Calculated properties

Task: estimate the HSE06 hybrid DFT result for CsKS (R-3m).
Answer: ΔEf -1.09 eV atom⁻¹

Q: What does r2SCAN meta-GGA give for Na2Lu2B2TeO10 (P21/c)?
A: The m* of holes at 7° from the a-axis is 10 m_0, the hole effective mass along the b axis is 32 m_0 and the effective hole mass along a direction tilted 7° from the normal to the a–b plane is 38 m_0.

Task: estimate the r2SCAN meta-GGA result for orthorhombic OsTh₂Si₃ (Fmmm).
Answer: 6d-projected local density of states at the Fermi level per eV per thorium atom 0.70, 5f-projected local density of states at the Fermi level per eV per thorium atom 0.20, 5d-projected local density of states at the Fermi level per eV per osmium atom 0.47 and 3p-projected local density of states at the Fermi level per eV per silicon atom 0.18

Q: What does r2SCAN+U give for triclinic VCuBi₂O₇ (P1̄)?
A: The average volume of bismuth atoms by Bader partitioning is 17.5 Å³, the average volume of copper atoms by Bader partitioning is 9.6 Å³, the average volume of vanadium atoms by Bader partitioning is 7.6 Å³ and the average volume of oxygen atoms by Bader partitioning is 14.0 Å³.

Task: estimate the r2SCAN meta-GGA result for tetragonal Al₉Ga₂Zn (P4/mmm).
Answer: Fermi-level density of states 0.34 per eV per atom

Task: estimate the r2SCAN+rVV10 result for Na3SbS3 (P213).
Answer: static dielectric constant κ 11.0

Task: estimate the r2SCAN meta-GGA result for orthorhombic Al₄ZnMg (Cmc2₁).
Answer: nearest-neighbour Al–Al distance 2.82 Å, minimum zinc–aluminum bond distance d_min 2.82 Å and minimum magnesium–zinc bond distance d_min 2.84 Å

In the lab, InBiS3 (Pnma) shows a band gap of 1.3 eV (film, 500 nm, optical absorption).
Task: estimate the DD-RSH-CAM result for monoclinic InBiS₃ (P2₁/m).
Answer: calculated bandgap energy 2.11 eV

Task: estimate the AM05 result for tetragonal Zn₂Zr₃Hf (P4mm).
Answer: near-Fermi-level density of states (DOS, window half-width ≈ 0.2 eV) 1.007 states/eV per atom

Task: estimate the r2SCAN and r2SCAN+rVV10 result for orthorhombic Ge₂O₇S (Pmn2₁).
Answer: refractive index for light polarized along the a axis 1.635, nb 1.561 and refractive index for light polarized along the c axis 1.617

Q: What does r2SCAN meta-GGA give for orthorhombic RhMgNa₂F₈ (Cmmm)?
A: The minimum magnesium–fluorine bond distance d_min is 1.87 Å, the minimum rhodium–fluorine bond distance d_min is 1.89 Å and the minimum sodium–fluorine bond distance d_min is 2.17 Å.

Q: What does RPA+ on HSE06's orbitals give for vacancy-mediated N diffusion on the O sublattice in zircon-type hafnium orthosilicate (-1 charge state) (remark: At the highest saddle the closed shell isn't the lowest electronic state; this method missed its lab check)?
A: The activation energy for migration along [0 1 0] is 4.11 eV.

Task: estimate the rev-vdW-DF2 result for hexagonal InPd₃ (P6₃/mmc).
Answer: near-Fermi-level density of states (DOS, window half-width ≈ 0.2 eV) 0.812 states/eV per atom

Q: What does r2SCAN meta-GGA give for orthorhombic Ca₃BCNCl₂ (Pnma) (evaluated at temperature T = 600 K)?
A: The median phonon mean free path for heat conduction is 4.9 nm, the median vg (heat carriers) is 2.7 km/s and the τ_median of heat-conducting phonons is 1.8 ps.

Q: What does r2SCAN meta-GGA give for La2FeAl4Ge2 (I4/mmm)?
A: The electric field gradient (EFG) Vzz at aluminum nuclei is 3.88 ×10²¹ V/m², the EFG asymmetry parameter η at the Al site is 0.74, the Al quadrupolar coupling constant CQ (absolute value) is 13.7 MHz, the highest Al NQR frequency is 3.79 MHz, the electric field gradient (EFG) Vzz at germanium nuclei is 2.88 ×10²¹ V/m² and the EFG asymmetry parameter η at the Ge site is 0.13.

Task: estimate the PBEsol+DMFT result for orthorhombic CuCaO₂ (Cmmm) (pressurized to 16 GPa).
Answer: largest long-lived d-shell local moment in the paramagnetic state 0.753 μ_B and max. d-shell μ_inst 0.905 μ_B

Q: What does r2SCAN meta-GGA give for orthorhombic PtCuO₂ (Pmna)?
A: The copper phonon band centre is 207 cm⁻¹, the platinum phonon band centre is 157 cm⁻¹ and the oxygen phonon band centre is 514 cm⁻¹.

Q: What does RPA+ on HSE06's orbitals give for vanadium interstitial migration in zinc-blende gallium(III) phosphide (+2 charge state, unpaired electrons: 3)?
A: The activation energy for 3D migration is 1.66 eV.

Q: What does r2SCAN meta-GGA give for tetragonal Mn₅V₄Ti (P4/mmm)?
A: The 3d-projected electron count per Ti site in the occupied bands is 2.9, the Ti 3d-band center vs. EF (occupied states) is -1.81 eV, the 3d-projected electron count per V site in the occupied bands is 3.9, the V 3d-band center vs. EF (occupied states) is -1.99 eV, the 3d-projected electron count per Mn site in the occupied bands is 5.9 and the Mn 3d-band center vs. EF (occupied states) is -2.33 eV.

Q: What does r2SCAN meta-GGA give for La3Al2Ge4 (C2/m)?
A: The average Bader charge of La is 1.34 e, the average Bader charge of Al is 1.22 e and the average Bader charge of Ge is -1.61 e.

Task: estimate the r2SCAN+rVV10 result for monoclinic C₁₄H₉BrN₄O (C2/m).
Answer: V/N 10.7 Å³/atom

Task: estimate the r2SCAN meta-GGA result for MgNb (P-1).
Answer: net spin moment 0.00 Bohr magnetons per atom

Task: estimate the r2SCAN meta-GGA result for cubic Fe₄ZrSb (F4̄3m).
Answer: net spin moment 1.50 Bohr magnetons per atom

Task: estimate the r2SCAN meta-GGA result for tetragonal AgCuB₂S₄ (I4̄).
Answer: static dielectric constant κ 9.3